Calculated properties

Within r2SCAN, Cu5Si (space group P-62m) is found to have a mean atoms-in-molecules (AIM) basin volume for Cu of 11.2 Å^3 and a mean atoms-in-molecules (AIM) basin volume for Si of 13.1 Å^3.

The (100) surface of Pt7Ga2Sn (space group I4/mmm) (8.1 Å film) was studied in r2SCAN+SOC, where its average DOS within approximately ±0.2 eV of the Fermi level equals 0.495 states/eV per atom.

Hf2Rh2Au (space group P4/mbm) was studied in HSE12, where its calculated bandgap equals 0.00 eV.

lead-tin yellow type I (Pb2SnO4) (space group P4_2/mbc) (temperature: 600 K) was studied in r2SCAN, where its lattice heat conductivity equals 1.7 W/m-K, its monoisotopic lattice thermal conductivity equals 1.7 W/m-K, its κ_lat (grain size 100 nm) equals 1.4 W/m-K, its phonon thermal diffusivity equals 0.78 mm²/s, its CV per unit volume equals 2.23 MJ/(m³ K) and its heat-capacity-weighted phonon–phonon linewidth in per cent of frequency equals 5.6.

Within r2SCAN+D3(BJ), MgAgGaSe2S (space group P1) is found to have a formation enthalpy of -0.88 eV per atom.

A dilute Cu solute in Ca2RuO4 (space group P2_1/c) was studied in r2SCAN (remark: it replaces Ru; with a chemical potential of -0.4 eV for the replaced atom), where its E_sol relative to the pure solute element equals 0.50 eV.

Within r2SCAN+D3(BJ), C5H3I2N (space group Fmm2) (+0.75% uniaxial strain along [100]) is found to have a V/N of 16.2 A^3/atom. In the lab, unstrained C5H3I2N (Fmm2) shows a volume of 16.30 Å³/atom (148 K, diffraction).

ZrGe2O6 (space group P-31m) (temperature: 300 K) was studied in r2SCAN, where its lattice heat conductivity equals 17 W/m-K, its monoisotopic lattice thermal conductivity equals 18 W/m-K, its κ_lat (grain size 100 nm) equals 10 W/m-K, its phonon thermal diffusivity equals 6.1 mm²/s, its CV per unit volume equals 2.83 MJ/(m³ K) and its heat-capacity-weighted phonon–phonon linewidth in per cent of frequency equals 1.2.